DFT results

When CaIn2Sn6 in C2/m is calculated with r²SCAN, the quadrupole coupling size (In) is 92.5 MHz and the highest NQR line (In) is 14.2 MHz.
Measurements on Li3VO4 (Pmn21) find a volume of 10.65 Å³/atom (diffraction). We ran r2SCAN+rVV10 on Li3VO4 in Pmn21 and found that its volume is 10 Å³/atom.
When BaF2 (Fm-3m) is measured, the surface energy is 0.28 J/m² (experimental). When the fluorite-type BaF2 (110) surface (4.3 Å film) is calculated with r2SCAN+rVV10, the surface energy is 0.5 J/m2.
When a Ca contact to CdTe(001) is calculated with r²SCAN, the interface energy is -3.44 J/m².
When Sr15Cu8MgIr8O48 in P1 is calculated with GGA-PBEsol, the density is 7.12 g/cm³, the energy above competing phases is 47 meV/atom and the states at Fermi level is 0.17 per eV per atom.
We ran r2SCAN+rVV10 shifted to the HSE06 gap on ZnCN3H6I3 in P1 and found that its refractive index at long wavelengths is 1.87, its electronic permittivity is 3.50, its refractive index at 589 nm is 1.92, its birefringence at long wavelengths is 0.094, its birefringence at 589 nm is 0.099 and its Abbe number is 23.
When a-Si20.8Al11.8B3.2O64.2 is calculated with r2SCAN+rVV10 (remark: a learned potential made the glass), the mean Born charge (Al) is 2.68 e, the mean Born charge (B) is 2.19 e, the mean Born charge (O) is -1.64 e and the mean Born charge (Si) is 3.21 e.
We ran r²SCAN on Hf2NbSi2Ge in Cmmm and found that its volume is 17 Å³/atom.
When PbHfO3 (Pbam) is measured, the band gap is 3.4 eV (perovskite, optical measurement). We ran r2SCAN0 on PbHfO3 in Pbam and found that its calculated least direct gap is 4.92 eV.
When NiRu in Pm-3m (on the lattice of NiCu) is calculated with r²SCAN, the mean distance to the nearest neighbour is 2.422 Å and the mean distance from the Ru site to its 8 nearest neighbours is 2.422 Å.
When BaMg(SeO4)2 in R-3 is calculated with HSE, the calculated least direct gap is 5.97 eV and the calculated band gap with spin-orbit coupling is 5.91 eV.
When the D03 TaW3 (111) surface (top layer half a plane of Ta, then W) is calculated with r²SCAN, the outer atoms move out from slab middle (Ta) is -0.25 Å.
We ran r²SCAN on La2Ag2Zn15 in R-3m and found that its shear modulus is 44.3 GPa, its Young's modulus is 114 GPa, its Poisson ratio is 0.28, its density is 7.74 g/cm³, its hydrostatic bulk modulus is 87.6 GPa and its universal anisotropy index is 0.07.
We ran HSE on H_i in delafossite CuGaO2 and found that its transition level above valence band (+1/0) is 0.69 eV, its transition level below conduction band (+1/0) is 1.76 eV, its transition level above valence band (0/-1) is 2.18 eV and its transition level below conduction band (0/-1) is 0.27 eV.
We ran r²SCAN on Ce3CdAlS7 in P63 (at 300 K) and found that its cubic forces at classical thermal displacements percent of harmonic is 18, its four phonon percent of heat carrying phonons scattering is 6 and its tunnelling percent of conductivity is 20.
When TlMnSeF2 in P4/mmm is calculated with r²SCAN, the volume is 18 Å³/atom.
When the Na2Mg2FeH8 (100) surface in Pbam (top layer 2 H, then H, from the bulk band edges) is calculated with r²SCAN, the surface electron affinity is 2.0 eV.
When PtAsO2F6 in Cmmm is calculated with vdW-DF2, the formation energy is -1.2 eV/atom.
We ran r2SCAN shifted to the HSE06 gap on Li2AlH5 in Cmcm and found that its refractive index at 589 nm (along a) is 1.82, its refractive index at 589 nm (along b) is 1.80 and its refractive index at 589 nm (along c) is 1.85.
We ran HISS on a (10-11) film of AlP3 (about 10 Å thick, with In for the outermost Al) (remark: doubtful: this k-mesh is coarse for a metal) and found that its electron affinity is 3.5 eV.
When Ag2FeAlO4 in P-3m1 is calculated with r2SCAN+U, the mean on site force constant (Ag) is 145 N/m, the mean on site force constant (Fe) is 259 N/m, the mean on site force constant (Al) is 264 N/m and the mean on site force constant (O) is 220 N/m.
We ran r²SCAN on EuPdTl2 in Cmcm and found that its resistivity times mean free path along worst axis is 18.3 ×10⁻¹⁶ Ω m² and its spin polarisation of current is -14 %.
When TiO(SO4)·H2O in P212121 is calculated with r²SCAN (remark: without LO-TO splitting), the highest zone-center phonon is 3579 cm-1.
We ran r²SCAN on BC8 Si (at 6 GPa) (remark: doubtful: differences from other cells or methods may come from unequal k-meshes, smearings or other settings) and found that its lowest optical phonon at the zone centre (negative if imaginary) is 168.5 cm⁻¹.
When SnAs2Te4 in R-3m is calculated with r2SCAN+rVV10, the calculated band gap is 0.2 eV.
We ran r2SCAN+rVV10 on amorphous In19Te81 (remark: a learned potential made the glass) and found that its density is 5.745 g/cm³, its mean coordination is 2.82, its mean bond length is 2.870 Å and its formation energy is -0.0845 eV/atom.
Experimentally, BiCu3S3 (P212121) has a highest zone-centre phonon of 331 cm⁻¹ (film, Raman). We ran r2SCANh on wittichenite (BiCu3S3) (remark: without LO-TO splitting) and found that its highest zone-center phonon is 345 cm-1.
When Ti_Al in AlN in P42/mnm is calculated with DD-RSH-CAM, the transition level above valence band (+1/0) is 3.73 eV, the transition level below conduction band (+1/0) is 2.40 eV and the transition level above valence band (0/-1) is 5.70 eV.
We ran r2SCAN+rVV10 on Cs2RbUS4 in P2/m and found that its magnetic moment is 0.0 μB/atom.
When Rb2Na2GeS4 in C2/c is calculated with r2SCAN+rVV10, the calculated least direct gap is 2.86 eV.
When Nb3S4 in C2/m is calculated with r²SCAN, the shear modulus is 65.9 GPa, the Young's modulus is 165 GPa, the Poisson ratio is 0.25, the density is 5.36 g/cm³, the hydrostatic bulk modulus is 109 GPa and the universal anisotropy index is 0.36.
When GeAs in R3m is calculated with r2SCAN+rVV10, the mean Bader basin volume (Ge) is 20.1 Å³ and the mean Bader basin volume (As) is 28.2 Å³.